DFT results

| Crystal | Space group | System | Method | Remark | Result | experiment |
|---|---|---|---|---|---|---|
| hcp Mg | P63/mmc | - | PET-OMAD-S (machine-learned potential) | - | mean linear thermal expansion coefficient at 300 K 25.84 10⁻⁶/K; mean Grüneisen parameter at 300 K 1.581; heat capacity at constant pressure at 300 K 24.35 J/(mol K); entropy at 298.15 K 31.41 J/(mol K) | linear thermal expansion coefficient = 27.1 10⁻⁶/K (hexagonal), Grüneisen parameter = 1.5, heat capacity = 24.62 J/(mol K) (hcp, 293 K), standard entropy = 32.7 J/(mol K) (298.15 K, evaluated compilation) |
| rocksalt NaI | - | - | PET-OMAD-S (machine-learned potential) | - | mean linear thermal expansion coefficient at 300 K 44.44 10⁻⁶/K; mean Grüneisen parameter at 300 K 1.692; heat capacity at constant pressure at 300 K 52.32 J/(mol K); entropy at 298.15 K 99.28 J/(mol K) | linear thermal expansion coefficient = 45 10⁻⁶/K (295 K, compiled room-temperature measurements), Grüneisen parameter = 1.71 (high-temperature limit, thermal expansion data), heat capacity = 52.1 J/(mol K) (298.15 K, evaluated compilation), standard entropy = 98.53 J/(mol K) (298 K) |
| Cd2TeS | P-4m2 | - | PET-OMAD-S (machine-learned potential) | - | mean linear thermal expansion coefficient at 300 K 4.739 10⁻⁶/K; mean Grüneisen parameter at 300 K 0.509; heat capacity at constant pressure at 300 K 95.60 J/(mol K); entropy at 298.15 K 169.36 J/(mol K) | - |
| fcc Ca | No. 225 | - | DFT-PBEsol | doubtful: the smearing may have much effect on the result | mean linear thermal expansion coefficient at 300 K 20.06 10⁻⁶/K; mean Grüneisen parameter at 300 K 1.057; heat capacity at constant pressure at 300 K 25.60 J/(mol K) | linear thermal expansion coefficient = 22.3 10⁻⁶/K (273 to 673 K), Grüneisen parameter = 1.1 (298 K, approximate), heat capacity = 6.26 cal/(mol K) (α, 298.15 K) |
| BeZnS2 | P-4m2 | - | DFT-PBEsol | - | mean linear thermal expansion coefficient at 300 K 6.692 10⁻⁶/K; mean Grüneisen parameter at 300 K 0.856; heat capacity at constant pressure at 300 K 82.48 J/(mol K); entropy at 298.15 K 88.68 J/(mol K) | - |
| FeNbAs | No. 216 | - | PET-OMAD-S (machine-learned potential) | - | mean linear thermal expansion coefficient at 300 K 6.738 10⁻⁶/K; mean Grüneisen parameter at 300 K 1.454; heat capacity at constant pressure at 300 K 68.79 J/(mol K); entropy at 298.15 K 80.04 J/(mol K) | - |
| Al₃Sr₂BaGe₃H₃ | No. 146 | - | PET-OMAD-S (machine-learned potential) | - | mean linear thermal expansion coefficient at 300 K 17.46 10⁻⁶/K; mean Grüneisen parameter at 300 K 1.474; heat capacity at constant pressure at 300 K 232.8 J/(mol K); entropy at 298.15 K 321.5 J/(mol K) | - |
| rocksalt CaS | - | - | DFT-PBEsol | - | mean linear thermal expansion coefficient at 300 K 13.45 10⁻⁶/K; mean Grüneisen parameter at 300 K 1.461; heat capacity at constant pressure at 300 K 46.80 J/(mol K); entropy at 298.15 K 55.70 J/(mol K) | linear thermal expansion coefficient = 17 10⁻⁶/K (rock salt, 298 K), heat capacity = 47.4 J/(mol K) (300 K), standard entropy = 56.5 J/(mol K) (B1, 298 K) |
| rocksalt NaBr | No. 225 | - | DFT (LDA) | - | mean linear thermal expansion coefficient at 300 K 33.54 10⁻⁶/K; mean Grüneisen parameter at 300 K 1.650; heat capacity at constant pressure at 300 K 50.72 J/(mol K); entropy at 298.15 K 81.94 J/(mol K) | linear thermal expansion coefficient = 41.8 10⁻⁶/K (cubic, single crystal), Grüneisen parameter = 1.55 (expansion), heat capacity = 51.38 J/(mol K) (298 K), standard entropy = 86.82 J/(mol K) (single crystal, 298.15 K, low-temperature calorimetry) |
| powellite (MoCaO₄) | - | - | PET-OMAD-S (machine-learned potential) | - | mean linear thermal expansion coefficient at 300 K 14.44 10⁻⁶/K; mean Grüneisen parameter at 300 K 1.413; heat capacity at constant pressure at 300 K 116.28 J/(mol K); entropy at 298.15 K 124.92 J/(mol K) | linear thermal expansion coefficient = 15.9 10⁻⁶/K (scheelite, polycrystal, 298 to 1123 K, dilatometry), Grüneisen parameter = 0.884 (293 K, Hill average from single-crystal elastic constants), heat capacity = 114.3 J/(mol K) (298.15 K, low-temperature calorimetry), standard entropy = 28.6 cal/(mol K) (298 K) |
| fcc Al | - | at a pressure of 12 GPa | PET-OMAD-S (machine-learned potential) | - | mean linear thermal expansion coefficient at 300 K 11.59 10⁻⁶/K; mean Grüneisen parameter at 300 K 1.727; heat capacity at constant pressure at 300 K 22.04 J/(mol K); entropy at 298.15 K 21.57 J/(mol K) | Al (Fm-3m) at ambient pressure: linear thermal expansion coefficient = 23 10⁻⁶/K (sheet), Grüneisen parameter = 2.17 (298 K, from thermal expansion data), heat capacity = 24.3 J/(mol K) (at STP), standard entropy = 28.3 J/(mol K) (298.15 K, evaluated compilation) |
| rocksalt NaCl | - | - | DFT (LDA) | - | mean linear thermal expansion coefficient at 300 K 31.78 10⁻⁶/K; mean Grüneisen parameter at 300 K 1.609; heat capacity at constant pressure at 300 K 49.60 J/(mol K); entropy at 298.15 K 67.90 J/(mol K) | linear thermal expansion coefficient = 39.5 10⁻⁶/K (283 K), Grüneisen parameter = 1.63 (derived from expansion, compressibility and heat capacity), heat capacity = 50.51 J/(mol K) (298 K), standard entropy = 72.38 J/(mol K) (298 K) |